* InAsSTe₂ [#44]: PBEsol formation enthalpy -0.1 eV atom⁻¹
* Sc2ZrRu [Imm2]: r²SCAN d_NN(Zr–Ru) 2.61 Å, d_NN(Sc–Ru) 2.67 Å
* Fm-3m CdF2(110) on Pmc21 AlGaN2(100) [wurtzite (11-20)]: r²SCAN+rVV10 work of separation (WoS) 2.21 J m-2, shortest nearest-neighbour distance across the interface 1.75 Å, dipole-induced potential shift at the interface -1.15 eV
* Ca6Cr2N6H [R-3]: r²SCAN largest spin magnetic moment in an atom-centered sphere 1.04 Bohr magnetons
* BaSrCu2Se2F2 [P4mm]: r²SCAN (remark: signs depend on the cell's orientation) lattice-mediated part of the Pockels coefficient r13 1.16 pm/V, lattice-mediated part of the Pockels coefficient r33 -1.12 pm/V, lattice-mediated part of the Pockels coefficient r51 -0.52 pm/V
* RhNiLa₂ [#11]: r²SCAN EFG tensor eigenvalue V_zz for Ni 3.94 ×10²¹ V/m², asymmetry parameter of the electric field gradient at Ni 0.35, absolute value of the nuclear quadrupole coupling constant of nickel 15.4 MHz, highest zero-field quadrupole resonance frequency of the Ni nuclei 7.87 MHz, EFG tensor eigenvalue V_zz for Rh 5.73 ×10²¹ V/m², asymmetry parameter of the electric field gradient at Rh 0.94
* C₄H₆AgN₃ [#122]: r²SCAN+rVV10 energy separation between the two highest valence bands 0.00 eV
* nickel monogermanide (NiGe) [#129]: r²SCAN absolute value of the nuclear quadrupole coupling constant of germanium 45.1 MHz, highest zero-field quadrupole resonance frequency of the Ge nuclei 7.51 MHz
* PtIrFe₆Ti₈ [#139]: HSE06 computed electronic band gap 0.0 eV
* NpOBr2 [Cm]: r²SCAN+rVV10 shifted to the HSE06 gap RI (λ = 589 nm, ⊥ ab plane) 2.23, b-axis refractive index at 589 nm 2.28, refractive index n along [100] at λ = 589 nm 2.54
* α-sodium monouranate: r²SCAN+rVV10 mean atomic volume 14 Å³ per atom [experimental value: Na2UO4 (Pccn): volume 14.49 Å³/atom (diffraction)]
* Ta3Nb2C2N3 [P3m1], Hf substituting for Ta (site 1 of 3), 1 in 12: PBEsol density of electronic states g(E) within roughly 0.4 eV on either side of the Fermi level 0.455 states/eV per atom
* ZnSrBaP₂ [#36], electrons as charge carriers: r²SCAN + SOC (remark: The undoped crystal's own electrons and holes change the coefficient by 10 μV/K or more up to 10¹⁸ per cm³ at 900 K, and the second set's often at heavier doping and lower temperature too. Those values hang on the gap, and on giving electrons and holes the same relaxation time. r2SCAN usually makes a gap too narrow. HSE06 gives these bands a gap of 1.28 eV) maximum power factor divided by relaxation time at 300 K 4.0 ×10¹⁰ W/(m K² s), maximum power factor divided by relaxation time at 600 K 12 ×10¹⁰ W/(m K² s), maximum power factor divided by relaxation time at 900 K 21 ×10¹⁰ W/(m K² s)
* Al₈Au₄SrSi [#139]: r²SCAN d_NN(Au–Si) 2.54 Å, d_NN(Au–Al) 2.59 Å, d_NN(Sr–Au) 3.28 Å
* neodymium ditelluride (NdTe₂) [#129]: r²SCAN+rVV10 unscreened plasma frequency 4.86 eV, RMS Fermi velocity 12.6 ×10⁵ m/s, product of electrical resistivity ρ and carrier mean free path λ 27.4 ×10⁻¹⁶ Ω m², lowest plasma frequency ω_p 0.52 eV, maximum plasma energy ħω_p 5.94 eV, resistivity–mean free path product along the best axis 18.5 ×10⁻¹⁶ Ω m²
* MgNi2O4 [I41/amd]: r²SCAN+U shear modulus G 64.4 GPa, modulus of elasticity 171 GPa, ν 0.33, theoretical density 4.90 g/cm3, modulus of hydrostatic compression 168 GPa, universal anisotropy 1.4